Simulation summary

Crystal & Symmetry & System & Functional & Calculated band gap [eV] & lab value \\
\hline
monoclinic Cu$_2$SiS$_3$ & - & - & DFT-PBEsol & 1.16 & band gap = 2.56 eV (powder) \\
monoclinic InPdF$_6$ & P2$_1$/c & - & DFT-PBEsol & 0.00 & - \\
tetragonal In$_2$ZnHfLi$_2$ & I4mm & - & HISS & 0.00 & - \\
monoclinic BiSrBSe$_4$ & C2/m & - & hybrid DFT (HSE06) & 1.72 & - \\
hexagonal Al$_3$CoY$_3$Si$_2$ & P$\bar{6}$2m & shear strain of +4.5% between the [0001] and [1$\bar{1}$00] directions & r2SCAN+rVV10 & 0.00 & - \\
PbZrO3 & I4/m & - & HSEsol & 3.24 & - \\
orthorhombic InS & Pnnm & - & hybrid DFT (HSE06) & 1.80 & band gap = 1.9 eV (orthorhombic) \\
orthorhombic Hg$_2$ZnPb$_3$Te$_6$ & Cmmm & - & BLYP & 0.00 & - \\
tetragonal Sn$_4$AgCo & P4/mmm & - & hybrid DFT (HSE06) & 0.00 & - \\
AsF3 & Cmcm & - & r2SCANh & 4.96 & - \\
tetragonal SrBaTe$_2$ & P4/mmm & - & hybrid DFT (HSE06) & 2.35 & - \\
CsThPa2O3N3 & C2/m & - & r2SCAN+rVV10 & 1.82 & - \\
cubic CuKRb$_2$F$_6$ & Fm$\bar{3}$m & - & hybrid DFT (HSE06) & 4.39 & - \\
monoclinic Cu$_5$PtCo & Cm & - & hybrid DFT (HSE06) & 0.00 & - \\
Sr3O2(PO4) & Cmc21 & - & hybrid DFT (HSE06) & 2.52 & - \\
monoclinic AlY$_4$Si$_4$ & C2/m & - & DFT (r2SCAN) & 0.00 & - \\
Y2Rh2Zn & Immm & (010) surface, 5.8 Å film & hybrid DFT (HSE06) & 0.00 & - \\
orthorhombic PdO$_2$ & Pnma & - & r2SCAN+rVV10 & 0.66 & - \\
CaZnSbH & P3m1 & - & PBEsol+U & 1.01 & - \\
tetragonal Pt$_4$ScCa$_2$Si$_3$ & P$\bar{4}$m2 & - & DFT (r2SCAN) & 0.00 & - \\
orthorhombic Mo$_2$C & Pbcn & - & DFT (r2SCAN) & 0.00 & band gap = 0 eV (alpha-Mo2C, orthorhombic, a metal, no gap) \\
rhombohedral CuTi$_2$P$_3$O$_{12}$ & R$\bar{3}$c & - & hybrid DFT (HSE06) & 2.13 & - \\
spinel Mn$_2$CoO$_4$ & - & - & r2SCAN+U & 1.37 & - \\
monoclinic C$_8$H$_4$N$_2$S$_2$ & P2$_1$/c & at 4.5 gigapascals & vdW-DF-cx & 2.60 & - \\